Simulation summary

* hexagonal Y<sub>3</sub>Mg<sub>7</sub>Ru (space group P6<sub>3</sub>/mmc): r²SCAN (remark: metallic, and in good metals electrons carry most of the heat) electronic thermal conductivity by Wiedemann Franz at 300 K 20 W/(m K), bulk over shear modulus 1.76, longitudinal sound speed 4.86 km/s, transverse sound speed 2.76 km/s, mean sound speed 3.07 km/s, Debye temperature 314 K, minimum lattice thermal conductivity 0.68 W/(m K)
* hcp Cd (space group P6<sub>3</sub>/mmc), 3 GPa: r²SCAN lowest optical phonon at the zone centre (negative if imaginary) 41.34 cm⁻¹, resistivity from phonons at 300 K (in the basal plane) 7.763 μΩ cm, resistivity from phonons at 300 K (along c) 11.88 μΩ cm, electron-phonon coupling constant λ 0.527, electrons' mean free path at 300 K 14.75 nm; vs experiment: Cd (P63/mmc) at ambient pressure: resistivity 6.8 μΩ cm (in the basal plane, 298 K), resistivity 7.73 μΩ cm (along c, 273 K), electron–phonon coupling constant 0.4 (recommended thermodynamic lambda)
* tetragonal In<sub>2</sub>CrCl<sub>4</sub> (space group I4/mmm): HSE computed least direct gap 1.68 eV
* La3AgIn3Ge2 (space group P-62m): r²SCAN nearest neighbours (Ag–In) 2.93 Å, nearest neighbours (In–Ge) 2.96 Å, nearest neighbours (La–Ag) 3.15 Å
* monoclinic Bi<sub>2</sub>Sb<sub>2</sub>S<sub>2</sub>Te<sub>3</sub>Se (space group Cm): PET-OMat-S+D3(BJ) (machine-learned potential) bulk modulus 33 GPa
* PdAu2In2 (space group R-3m): r²SCAN electrons per atom (filled shells, Pd 4d) 9.4, band centre from the Fermi level (filled shells, Pd 4d) -3.09 eV, electrons per atom (filled shells, Au 5d) 9.7, band centre from the Fermi level (filled shells, Au 5d) -5.02 eV, electrons per atom (filled shells, In 5s) 1.1, band centre from the Fermi level (filled shells, In 5s) -6.38 eV
* orthorhombic SiAs<sub>2</sub> (space group Pnma): r²SCAN+rVV10 volume 23.4 Å³/atom; vs experiment: SiAs2 (Pa-3): volume 18.21 Å³/atom (diffraction)
* CaGaAsO (space group P63mc): GGA-PBEsol (remark: doubtful) mean electron effective mass 0.13 m_e
* Ag2BeSnSe4 (space group I-4), Se vacancy: DD-RSH-CAM (remark: further charges may be stable) transition level above valence band (+2/+1) 0.20 eV, transition level below conduction band (+2/+1) 1.57 eV, transition level above valence band (+1/0) 0.29 eV, transition level below conduction band (+1/0) 1.48 eV
* tetragonal Ba<sub>2</sub>OSe (space group P4/nmm): r²SCAN+rVV10 and r²SCAN electron Frohlich coupling 2.59, electron polaron binding 78 meV, electron polaron mass 0.80 m_e, hole Frohlich coupling 5.41, hole polaron binding 171 meV, mean longitudinal polar phonon 29 meV
* tetragonal HfZr<sub>4</sub>Cu (space group P4/mmm): SevenNet-0 (machine-learned potential) volume 21.3 Å³/atom
* orthorhombic Pd<sub>2</sub>Se<sub>3</sub> (space group Pmmn), (001) face: r²SCAN+rVV10 surface energy 0.15 J/m2
* Na3BS3 (space group C2/c): r²SCAN shifted to the HSE06 gap refractive index at long wavelengths 1.92, electronic permittivity 3.69, refractive index at 589 nm 1.98, birefringence at long wavelengths 0.193, birefringence at 589 nm 0.223, Abbe number 20
* triclinic MnTiO<sub>3</sub> (space group P-1): HSE computed least direct gap 3.09 eV
* I-42d AgGaTe2(110) on F-43m AlSb(110): HSE (remark: not checked against measurements) valence offset (film less substrate) -0.21 eV, conduction offset (film less substrate) -0.69 eV
* Mg2CdZn2Te5 (space group I-4m2): PBEsol+D3(BJ) mean electron effective mass 0.11 m_e